Simulation summary

MgRu5 [Pbcm], spin-unpolarized by r²SCAN => calculated Eg 0.00 eV
K2GeBr4 [Fdd2] by r2SCAN+rVV10 => electron band mass 1.80 m_0
Pb2FeTaO6 [Pmm2], +2% strain applied along the [001] axis by mBEEF (remark: not the ground state) => highest spin moment of any atom 4.126 μB; vs lab value: unstrained Pb2FeTaO6 (alloy, R3m): ordered moment = 3.08 μB (for Fe, 10 K, neutron powder diffraction)
MgGa2SiAs4 [I-42m], holes by r2SCAN + spin-orbit coupling => maximum power factor per unit relaxation time (PF/τ) for Seebeck magnitudes ≥ 100 μV/K at 300 K 8.7 ×10¹⁰ W/(m K² s), maximum power factor per unit relaxation time (PF/τ) for Seebeck magnitudes ≥ 100 μV/K at 600 K 35 ×10¹⁰ W/(m K² s)
K3HoAc2Se6 [C2/m] by r2SCAN+rVV10 => ΔEf -2.07 eV per atom
Sc3HfAl8 [P3m1] by AM05 (remark: doubtful: it includes the strain energy of another functional's geometry) => ΔEf -0.47 eV per atom
LaMnRuAs2 [I-4m2] by r2SCAN + spin-orbit coupling => m_orb(Ru) for M ∥ b 0.001 μB, m_orb(As) for M ∥ b 0.002 μB
MnAl2 [Cmcm] by r²SCAN => stiffness coefficient c44 89.3 GPa, stiffness coefficient c55 109 GPa, stiffness coefficient c66 97.4 GPa